Task: estimate the DFT-PBEsol result for CuBiO<sub>2</sub> (C2/m) (remark: without LO-TO splitting).
Answer: highest zone-center phonon 654 cm⁻¹

Task: estimate the DFT-r2SCAN result for scandium(III) selenide (R-3c) (remark: without LO-TO splitting).
Answer: highest zone-center phonon 294 cm⁻¹

Task: estimate the DFT-PBEsol result for TaPdCu<sub>4</sub> (F-43m) (remark: without LO-TO splitting).
Answer: highest zone-center phonon 391 cm⁻¹

Q: What does DFT-r2SCAN give for Nb<sub>4</sub>N<sub>5</sub> (I4/m) (-1.6% biaxial strain in the (001) plane) (remark: without LO-TO splitting)?
A: The highest zone-center phonon is 692 cm⁻¹.

Task: estimate the DFT-r2SCAN result for Ca2NbN3 (Cmce) (remark: has imaginary modes; without LO-TO splitting).
Answer: highest zone-center phonon 937 cm⁻¹

Task: estimate the PET-OMAD-S (machine-learned potential) result for Ga<sub>7</sub>P<sub>3</sub>As<sub>4</sub> (R3m) (remark: without LO-TO splitting).
Answer: highest zone-center phonon 363 cm⁻¹

Task: estimate the vdW-DF2 result for CsLi<sub>2</sub>As (R-3m) (remark: without LO-TO splitting).
Answer: highest zone-center phonon 399 cm⁻¹

Task: estimate the DFT-r2SCAN result for sodium lanthanum sulfate (P-1) (remark: without LO-TO splitting).
Answer: highest zone-center phonon 1174 cm⁻¹

Q: What does DFT-PBEsol give for Ba<sub>4</sub>SbCl<sub>5</sub> (Immm) (on the lattice of Ba4AsCl5) (remark: without LO-TO splitting)?
A: The highest zone-center phonon is 187 cm⁻¹.

Experiment gives unstrained As2Te3 (R-3m) a highest zone-centre phonon of 198.3 cm⁻¹ (powder, 295 K, Raman scattering).
Q: What does rVV10 give for β-arsenic telluride (R-3m) (+1.6% biaxial strain in the (0001) plane, other dimensions held) (remark: without LO-TO splitting)?
A: The highest zone-center phonon is 176 cm⁻¹.

Q: What does r2SCAN+rVV10 give for Pd<sub>2</sub>SnO<sub>6</sub> (C2/m) (remark: without LO-TO splitting)?
A: The highest zone-center phonon is 590 cm⁻¹.

Task: estimate the r2SCAN+rVV10 result for Ba<sub>6</sub>As<sub>3</sub>O (Cmc2<sub>1</sub>) (remark: without LO-TO splitting).
Answer: highest zone-center phonon 309 cm⁻¹

Task: estimate the DFT-PBEsol result for Cd<sub>2</sub>Sn<sub>3</sub>O<sub>8</sub> (C2/m) (remark: without LO-TO splitting).
Answer: highest zone-center phonon 636 cm⁻¹

Task: estimate the DFT-r2SCAN result for SrYAlS4 (P21/m) (remark: has imaginary modes; without LO-TO splitting).
Answer: highest zone-center phonon 501 cm⁻¹

Task: estimate the DFT-r2SCAN result for Al5P3Se3 (Pmm2) (remark: without LO-TO splitting).
Answer: highest zone-center phonon 460 cm⁻¹

Task: estimate the PET-MAD-S 1.6 (machine-learned potential) result for Hf<sub>2</sub>NbSi<sub>2</sub>Ge (Cmmm) (remark: without LO-TO splitting).
Answer: highest zone-center phonon 339 cm⁻¹

Task: estimate the DFT (LDA) result for MgCdZn<sub>2</sub>S<sub>4</sub> (P-42m) (+2% biaxial strain in the (001) plane) (remark: without LO-TO splitting).
Answer: highest zone-center phonon 363 cm⁻¹

Q: What does DFT-r2SCAN give for palladium triphosphide (Im-3) (remark: without LO-TO splitting)?
A: The highest zone-center phonon is 444 cm⁻¹.

Q: What does r2SCAN+U give for SrVSiO<sub>5</sub> (C2/c) (remark: has imaginary modes; without LO-TO splitting)?
A: The highest zone-center phonon is 958 cm⁻¹.

Q: What does DFT-r2SCAN give for CsCuAlF6 (Pnma) (remark: has imaginary modes; without LO-TO splitting)?
A: The highest zone-center phonon is 690 cm⁻¹.

In experiments on BeTe (F-43m), the highest zone-centre phonon is 461 cm⁻¹ (film, Raman scattering).
Task: estimate the GFN1-xTB (tight binding) result for wurtzite beryllium telluride (at 2 GPa) (remark: without LO-TO splitting).
Answer: highest zone-center phonon 672 cm⁻¹

Task: estimate the DFT-HSE06 result for Cu<sub>2</sub>In<sub>2</sub>SnSb (R3m) (remark: without LO-TO splitting).
Answer: highest zone-center phonon 156 cm⁻¹

Q: What does PET-OMAD-S (machine-learned potential) give for Na5AuO2Te (P4/mmm) (remark: without LO-TO splitting)?
A: The highest zone-center phonon is 606 cm⁻¹.

Q: What does DFT-r2SCAN give for Zr<sub>4</sub>Ir<sub>2</sub>N (Fd-3m) (remark: has imaginary modes; without LO-TO splitting)?
A: The highest zone-center phonon is 475 cm⁻¹.